Calculated properties

CoIn₆ intermetallic in P4/mmm, -2% uniaxial strain along [100]
functional: r2SCAN
volume per atom: 22.9 Å³ per atom

In₃Sn₃Bi intermetallic in P1̄
functional: r2SCAN
volume per atom: 28.1 Å³ per atom

V₄W₃Al intermetallic in Pmmm
functional: r2SCAN
volume per atom: 14.4 Å³ per atom

magnesium beryllium selenide MgBe₃Se₄ in P4̄3m, -3% biaxial strain in the (001) plane
functional: B1WC
volume per atom: 18.3 Å³ per atom

HgBe₃S₂Te₂ in R3m
functional: r2SCAN+rVV10
volume per atom: 21.2 Å³ per atom

ZnCd₃As₄O₁₄ in C2
functional: HISS+SOC
volume per atom: 13.1 Å³ per atom

cobalt aluminum germanide Co₅Al₄Ge in P4/mmm
functional: HSE06
remark: doubtful
volume per atom: 11.5 Å³ per atom

Ba₃Sr(C₂O₄)₄ in P1
functional: r2SCAN
volume per atom: 14.7 Å³ per atom

Co₂Mn intermetallic in I4/mcm
functional: MACE-MPA-0 (machine-learned potential)
volume per atom: 11.2 Å³ per atom

MgMn₂Ge₄O₁₂ in C2
functional: r2SCAN+U
volume per atom: 12.0 Å³ per atom

NbCuCo intermetallic in P6₃/mmc
functional: r2SCAN+rVV10
volume per atom: 13.1 Å³ per atom

lead titanium ruthenium oxide Pb₄TiRuO₈ in Cmmm
functional: PBEsol
volume per atom: 13.8 Å³ per atom

Fe₇Pt intermetallic in I4/mmm
functional: vdW-DF2
volume per atom: 13.2 Å³ per atom

Sr₄(BO₃)₂(O₂) in P1̄
functional: r2SCAN
volume per atom: 14.8 Å³ per atom

Sn₃TeSe₅ in R3, -0.75% biaxial strain in the (0001) plane
functional: LDA
volume per atom: 25.5 Å³ per atom

SrCu2Si2 in I4/mmm
functional: PBEsol
volume per atom: 16.8 Å³ per atom
measured: volume 17.64 Å³/atom (diffraction)

platinum bromide PtBr₂ in P2₁/c
functional: r2SCAN+rVV10
volume per atom: 26.8 Å³ per atom

Na₂Ba₆Si₄O₁₅ in P2₁/c
functional: r2SCAN
volume per atom: 15.2 Å³ per atom

Zr₂SiAsS₂ in P4̄m2
functional: r2SCAN
volume per atom: 17.6 Å³ per atom

Sr2CdPSb in Cmc21
functional: HSE06
volume per atom: 30.4 Å³ per atom

Ta₂Mo intermetallic in P3̄m1
functional: EAM (force field)
volume per atom: 17.1 Å³ per atom

Al₄SbP₃ in P4̄3m
functional: PET-MAD-S 1.6 (machine-learned potential)
volume per atom: 22.6 Å³ per atom

Mg3Pd2In in P4/mmm
functional: PBEsol
volume per atom: 17.7 Å³ per atom

scandium gold silicide ScAuSi in F4̄3m
functional: r2SCAN
volume per atom: 19.2 Å³ per atom
measured: ScAuSi (P-6m2): volume 17.42 Å³/atom (diffraction)

Ce4ThO9 in I-4
functional: r2SCAN+U
volume per atom: 15.2 Å³ per atom

PtSeTe in C2/m
functional: optB88-vdW
volume per atom: 24.0 Å³ per atom

RbCu3SSe in P3m1
functional: PET-OMAD-S (machine-learned potential)
volume per atom: 25.4 Å³ per atom

barium cadmium sulfide Ba₂CdS₃ in Pnma
functional: PET-MAD-S 1.6 (machine-learned potential)
volume per atom: 28.4 Å³ per atom
measured: volume 27.77 Å³/atom (diffraction)

NiRu₇ intermetallic in P6̄m2, -1% biaxial strain in the (10-10) plane
functional: PBEsol
volume per atom: 12.9 Å³ per atom

La₄Se₂Cl₃ in P3̄m1
functional: r2SCAN+rVV10
volume per atom: 28.0 Å³ per atom

Mn₂SiO₄ in Pnma
functional: MS2
volume per atom: 11.5 Å³ per atom
measured: volume 11.62 Å³/atom (diffraction)

K₆O₃F in P2₁/m
functional: r2SCAN
volume per atom: 21.7 Å³ per atom